First-principles data

When orthorhombic perovskite SmScO₃ is calculated with r2SCAN+D4, the average volume per atom is 12.6 A^3/atom. In experiments on it, the volume is 12.70 Å³/atom (diffraction).
We ran DFT (r2SCAN) on YZrCu (space group C2/m) and found that its average volume per atom is 21.9 A^3/atom.
We ran N12 on IrIn₆O₁₂ (iridium indium oxide) (space group R3̄, rhombohedral) (+0.5% uniaxial strain along [0001]) and found that its average volume per atom is 12.2 A^3/atom.
We ran r2SCAN+rVV10 on SrTa₄S₈ (strontium tantalum sulfide) (space group P1̄, triclinic) and found that its average volume per atom is 20.1 A^3/atom.
When SrZrO₃ (strontium zirconium oxide) (space group Pnma, orthorhombic) is calculated with hybrid DFT (HSE06), the average volume per atom is 13.8 A^3/atom. When it is measured, the volume is 13.79 Å³/atom (diffraction).
When the Sc-Ru-Co compound Sc₂Ru₃Co (space group R3̄m, rhombohedral) (+2% uniaxial strain along [0001]) is calculated with DFT (LDA), the average volume per atom is 14.9 A^3/atom.
We ran DFT (r2SCAN) on the Rh-Pt-Ti-Al compound Rh₂PtTi₂Al₂ (space group R3m, rhombohedral) (1 + 1 superlattice) and found that its average volume per atom is 15.5 A^3/atom.
When Sr₂CdO₂ClBr (space group I4mm, tetragonal) is calculated with DFT (PBEsol), the average volume per atom is 20.3 A^3/atom.
When Zr₂Se (zirconium selenide) (space group P6₃/mmc, hexagonal) (+1.5% biaxial strain in the (11-20) plane) is calculated with DFT (PBEsol), the average volume per atom is 21.5 A^3/atom. Measurements on unstrained Zr2Se (Pnnm) find a volume of 19.91 Å³/atom (diffraction).
When Bi2O2(TeO3) (space group Cmc21) is calculated with hybrid DFT (HSE06), the average volume per atom is 16.7 A^3/atom. As measured, Bi2O2(TeO3) (Aem2) has a volume of 16.48 Å³/atom (diffraction).
When WAl12 (space group Im-3) is calculated with DFT (r2SCAN), the average volume per atom is 16.5 A^3/atom.
We ran DFT (PBEsol) on ZrAlGe (space group P-62m) and found that its average volume per atom is 17.3 A^3/atom.
When K₃GdCl₆ (potassium gadolinium chloride) (space group R3̄, rhombohedral) is calculated with r2SCAN+rVV10, the average volume per atom is 32.2 A^3/atom.
We ran DFT (r2SCAN) on Ir₃InB (iridium indium boride) (space group R3̄m, rhombohedral) and found that its average volume per atom is 14.4 A^3/atom.
We ran GFN1-xTB (tight binding) on WMoSSe₃ (space group P2₁/m, monoclinic) (at 0.5 GPa) (remark: doubtful: it relaxed to a cell whose proportions differ from the given one's by over 8%) and found that its average volume per atom is 18.6 A^3/atom.
We ran DFT (r2SCAN) on Cs₂H₂P₂O₇ (space group C2/c, monoclinic) and found that its average volume per atom is 15.9 A^3/atom. In the lab, it shows a volume of 15.86 Å³/atom (diffraction).
We ran DFT (r2SCAN) on Sr₂NI (space group R3̄m, rhombohedral) and found that its average volume per atom is 27.0 A^3/atom. Experiment gives it a volume of 26.83 Å³/atom (diffraction).
When NiAs-type VTe is calculated with r2SCAN+rVV10, the average volume per atom is 22.7 A^3/atom. In experiments on it, the volume is 20.61 Å³/atom (diffraction).
We ran WC on InAu₂Sb (indium gold antimonide) (space group R3̄m, rhombohedral) and found that its average volume per atom is 22.4 A^3/atom.
We ran DFT (r2SCAN) on B2 DyAl and found that its average volume per atom is 23.4 A^3/atom.
When the Lu-Co-Ru compound Lu₆Co₁₉Ru₄ (space group F4̄3m, cubic) is calculated with DFT (r2SCAN), the average volume per atom is 14.1 A^3/atom.
We ran DFT (PBEsol) on the Hf-Ag compound HfAg₂ (space group P4/nmm, tetragonal) (at 7.5 GPa) and found that its average volume per atom is 17.4 A^3/atom.
We ran DFT (r2SCAN) on Sr₂HfIrO₆ (strontium hafnium iridium oxide) (space group Fm3̄m, cubic) and found that its average volume per atom is 13.0 A^3/atom.
When Sc₄GaSnN (scandium gallium tin nitride) (space group Cmcm, orthorhombic) is calculated with DFT (r2SCAN), the average volume per atom is 19.6 A^3/atom.